Calculated properties

C18H28CuF2N4O6 in P-1 | r²SCAN+rVV10 | E$_{VBM}$ − E$_{VBM}$(opposite spin): 0.44 eV | opposite-spin conduction band edge above the CBM: 0.53 eV
MoNi3 in Pmmn, at 600 K | DFT-r2SCAN (remark: metallic, and in good metals electrons carry most of the heat; by r2SCAN, their part is 34 W/(m K) at 300 K; the lattice part leaves out scattering by electrons, so may be too high) | lattice component of thermal conductivity (κ$_{l}$): 8.7 W/m·K | lattice contribution to thermal conductivity in the isotopically pure limit: 9.3 W/m·K | κ$_{L}$ at 100 nm grain size: 7.5 W/m·K | lattice component of thermal diffusivity: 2.5 mm²/s | C$_{V}$: 3.51 MJ/(m³ K) | heat-capacity-weighted anharmonic linewidth-to-frequency ratio in percent: 1.3
double perovskite Ca$_{2}$TiSiO$_{6}$ | GW (G0W0@r²SCAN) | computed electronic band gap: 4.71 eV
I4/mmm Ca$_{2}$ZnN$_{2}$(110) on top of Pmc2$_{1}$ AlGaN$_{2}$(010) [wurtzite (10-10)] | r²SCAN+rVV10 | work of separation W$_{sep}$: 1.25 J m-2 | shortest film–substrate distance: 2.19 Å | interface dipole (ID): -2.27 eV
Cs$_{2}$LaPu$_{3}$O$_{12}$ in C2/m, no. 12 | r²SCAN+U | net magnetic moment μ: 0.00 Bohr magnetons per atom
Tl$_{3}$Mn$_{2}$I$_{8}$ in C2/m, no. 12 | r²SCAN+U+rVV10 | average Bader charge of Tl: 0.62 e | average Bader charge of Mn: 1.17 e | average Bader charge of I: -0.53 e
chalcopyrite zinc tin nitride in I$\bar{4}$2d, no. 122, aluminum replacing zinc | DFT-HSE06 | (+1/0) thermodynamic transition level above the valence band edge: 1.17 eV | (+1/0) thermodynamic transition level below the conduction band edge: 0.00 eV
Li3PuS3 in R-3 | DFT-r2SCAN | distance to the convex hull: 25 meV/atom | crystal binding energy relative to isolated atoms: 4.13 eV per atom | crystal density: 4.24 g/cc | formation energy E$_{f}$ calculated with spin–orbit coupling (SOC): -1.695 eV per atom
Pd$_{8}$Au$_{3}$ in C2/m, no. 12 | DFT-r2SCAN | intraband plasma frequency: 4.55 eV | v$_{F}$,rms: 3.24 ×10⁵ m/s | bulk resistivity × electron mean free path: 11.1 ×10⁻¹⁶ Ω m² | min. plasma freq.: 4.31 eV | maximum plasma energy ħω_p: 4.69 eV | ρλ product along the best axis: 10.3 ×10⁻¹⁶ Ω m²
SrY$_{2}$S$_{4}$ in Cmcm, no. 63, nitrogen replacing sulfur, Wyckoff position 8f (0, 0.27, 0.61) | r²SCAN+rVV10 with HSE06 band edges (remark: further charges may be stable) | zero-phonon line for electron capture in charge state 0: 1.65 eV | E$_{rel}$ (e⁻ capture at q = 0): 0.61 eV | mean energy of the phonons coupled to electron capture by a center of charge 0: 31 meV | lower bound on the Huang–Rhys factor S for electron capture in charge state 0: 20.1 | classical energy barrier to non-radiative electron capture by the defect in charge state 0: 0.44 eV | free-to-bound emission peak (radiative electron capture, initial q = 0): 1.04 eV
ZnCo3(P2O7)2 in P21/c | r²SCAN+U | EFG V$_{zz}$ (Zn): 9.76 ×10²¹ V/m² | asymmetry parameter of the electric field gradient at Zn: 0.15 | magnitude of the Zn quadrupole coupling constant: 28.8 MHz | Zn NQR frequency ν$_{NQR}$ (highest line): 8.60 MHz
Al$_{3}$NPAs in Imm2, no. 44, -1% (001) biaxial strain | vdW-DF3-opt2 | energy difference ΔE with respect to the unstrained lattice: 1.647 meV/atom | mean in-plane stress σ$_{∥}$ (positive = tensile): -1.511 GPa
CrGeSbO$_{6}$ in P$\bar{4}$2$_{1}$m, no. 113, (201) surface plane | r²SCAN+U | surface energy per unit area: 1.15 J m-2
La$_{2}$Ir$_{4}$ZnSn$_{3}$ in P$\bar{4}$m2, no. 115 | DFT-r2SCAN | ε$_{1}$ at 633 nm: 0.74 | imaginary part of the dielectric function at 633 nm: 21
La$_{3}$Y$_{13}$O$_{24}$ in C2, no. 5, temperature: 600 K | DFT-r2SCAN | median mean free path of heat carriers: 49 nm | median group speed of heat-conducting phonon modes: 3.2 km/s | median lifetime of heat-carrying phonons: 13 ps
chalcopyrite InAlAs$_{2}$ in I$\bar{4}$2d, no. 122, aluminum–indium anti-site defect pair, charge: 0 | r²SCAN+rVV10 | formation energy of a pair of neighbouring anti-site defects: 0.16 eV
La2Rh8As in Amm2 | DFT-r2SCAN | ρ × λ (worst axis): 15.4 ×10⁻¹⁶ Ω m²
HZO in C2/m, no. 12 | HSE06+BSE | E$_{b}$ (lowest direct exciton): 0.562 eV | energy of the first bright exciton: 5.452 eV | refractive index at λ = 589 nm from the Bethe–Salpeter equation: 2.082
TaV2Mo6 in P-1 | DFT-r2SCAN | imaginary part of the interband dielectric function at 0.5 eV: 66 | imaginary part of the interband dielectric function at 0.75 eV: 40 | imaginary part of the interband dielectric function at 1 eV: 37 | imaginary part of the interband dielectric function at 1.25 eV: 38 | imaginary part of the interband dielectric function at 1.5 eV: 35 | imaginary part of the interband dielectric function at 2 eV: 27
Ba2PtHfO6 in Fm-3m, (100) surface, ending in PtHfO4 over Ba2O2, from the bulk band edges | DFT-r2SCAN | surface ionization potential: 5.74 eV
Y$_{3}$Zn$_{8}$ in Immm, no. 71 | DFT-r2SCAN | intraband plasma frequency: 5.16 eV | v$_{F}$,rms: 5.87 ×10⁵ m/s | bulk resistivity × electron mean free path: 11.7 ×10⁻¹⁶ Ω m² | min. plasma freq.: 4.69 eV | maximum plasma energy ħω_p: 5.98 eV | ρλ product along the best axis: 8.67 ×10⁻¹⁶ Ω m²
Na2HfTe2S in C2/m | r²SCAN+rVV10 | per-atom electron population of the occupied Hf(5d) states: 2.6 | per-atom electron population of the occupied Te(5s) states: 1.8 | mean energy of the filled tellurium 5s states measured from the valence band edge: -10.52 eV | per-atom electron population of the occupied Te(5p) states: 4.8 | mean energy of the filled tellurium 5p states measured from the valence band edge: -1.99 eV | per-atom electron population of the occupied S(3p) states: 4.8
Ag2Bi2SeTe3 in C2/m | DFT-PBEsol | lowest Γ-point phonon frequency excluding acoustic modes (imaginary reported as negative): 17.86 cm^-1
Mo3Co3C in Fd-3m | DFT-r2SCAN | cell volume per atom: 12.1 Å3/atom
TiTeO$_{4}$ in Pnna, no. 52 | r²SCANh | computed electronic band gap: 3.79 eV
Ga3Al2P3S3 in Pmm2, F on S's site, site 1b at 0 0.5 0.22 | r²SCAN with HSE06 band edges | unpaired-electron count n$_{unp}$ at a net charge of +1: 0.00 | unpaired-electron count n$_{unp}$ at a net charge of 0: 1 | unpaired-electron count n$_{unp}$ at a net charge of -1: 0.00
hexagonal perovskite Ba$_{5}$Ta$_{4}$O$_{15}$, (10$\bar{1}$0) surface plane, terminated by a half-occupied layer of O, with Ba$_{2}$TaO$_{2}$ beneath, from the bulk band edges | DFT-r2SCAN | E$_{vac}$ − E$_{CBM}$: 2.01 eV
Fm$\bar{3}$m Ag(111) on top of I4/mcm TlInSe$_{2}$(110) | r²SCAN+rVV10 (remark: this method failed a lab check: work of separation) | work of separation W$_{sep}$: 0.559 J m-2
FeSi-type ruthenium monosilicide | QSGW with the vertex | quasiparticle band gap from QSGW including vertex corrections: 0.36 eV | E$_{g}$^dir (QSGW + vertex): 0.48 eV [experiment: band gap = 0.26 eV (electrical transport)]
alpha-tetraarsenic tetrasulfide | TASK | excess of the minimum direct energy gap over E$_{g}$ (DFT, TASK functional): 0.20 eV
La$_{6}$PaO$_{12}$ in R$\bar{3}$, no. 148 | DFT-r2SCAN | average Bader volume per La atom: 19.0 Å³ | average Bader volume per Pa atom: 16.5 Å³ | average Bader volume per O atom: 15.8 Å³
α-FeSi$_{2}$ contact to GaN(000$\bar{1}$) | r²SCAN with HSE06 band edges (remark: this method failed its lab check) | barrier height Φ$_{Bn}$: -0.79 eV | barrier height Φ$_{Bp}$: 3.94 eV